At the r2SCAN+rVV10 level, monoclinic Ca2Pb3SnTe6 [C2/m] shows a mean Bader basin volume (Ca) of 15.0 Å³, a mean Bader basin volume (Pb) of 27.4 Å³, a mean Bader basin volume (Sn) of 25.8 Å³ and a mean Bader basin volume (Te) of 43.4 Å³.
According to r2SCAN, monoclinic Ca3Ag7Ga4 [C2/m] has a formation energy of -0.29 eV/atom.
According to r2SCAN, cubic PdPtCuGa [F-43m] has an electrons per atom (filled shells, Pd 4d) of 9.4, a band centre from the Fermi level (filled shells, Pd 4d) of -3.46 eV, an electrons per atom (filled shells, Pt 5d) of 9.1, a band centre from the Fermi level (filled shells, Pt 5d) of -3.74 eV, an electrons per atom (filled shells, Cu 3d) of 9.8 and a band centre from the Fermi level (filled shells, Cu 3d) of -2.66 eV.
At the r2SCAN level, tetragonal Mg3RhAu2 [P4/mmm] shows a mean Bader basin volume (Mg) of 5.5 Å³, a mean Bader basin volume (Rh) of 26.1 Å³ and a mean Bader basin volume (Au) of 28.2 Å³.
According to r2SCAN+rVV10 with HSE06 band edges, an Ag vacancy in orthorhombic AgVO3·H2O [Pnma] (remark: further charges may be stable) has a unpaired electrons (charge 0) of 1 and a unpaired electrons (charge -1) of 0.00.
According to vdW-DF3-opt2, TlSe-type thallium indium selenide has a volume of 27.9 Å³/atom. As measured, TlInSe2 (I4/mcm) has a volume of 27.90 Å³/atom (diffraction).
According to r2SCAN, rhombohedral BaAg2Sn [R-3m] has an interband ε2 (0.5 eV) of 15, an interband ε2 (0.75 eV) of 35, an interband ε2 (1 eV) of 21, an interband ε2 (1.25 eV) of 18, an interband ε2 (1.5 eV) of 17 and an interband ε2 (2 eV) of 12.
At the r2SCAN level, orthorhombic NbVSi [Pnma] shows a states at the Fermi level of 0.38 per eV per atom.
According to r2SCAN, Ca4TlPb3 [R-3m] has a density of 6.88 g/cm³, an energy above competing phases of 9 meV/atom, a cohesive energy of 2.98 eV/atom and a states at Fermi level of 0.49 per eV per atom.
According to r2SCAN+rVV10, monoclinic Hg2GaCl [P21/m] has an absorption of a small sphere in water (400 to 700 nm) of 12 μm²/μm³ and an absorption of a small sphere in water (700 to 1350 nm) of 6.0 μm²/μm³.
According to revTPSS, cubic W2MnRu [Fm-3m] has a density of states within about 0.2 eV of the Fermi level of 1.230 states/eV per atom, a spin polarisation near the Fermi level of 34.27 % and a largest spin moment on one atom of 1.655 μB.
At the r2SCAN+U shifted to the HSE06 gap level, cubic Ac2MgMnO6 [Fm-3m] shows a refractive index at long wavelengths of 2.16, an electronic permittivity of 4.64, a refractive index at 589 nm of 2.21, a Abbe number of 28, an onset of direct absorption at 1 per μm of 4.24 eV and a computed onset above band gap of 0.35 eV.